Computed values

Calculations on orthorhombic Nd<sub>3</sub>Si<sub>2</sub>O<sub>8</sub>Cl in Pnma with r²SCAN yield a cell volume per atom of 15 Å3/atom. As measured, it has a volume of 14.52 Å³/atom (diffraction).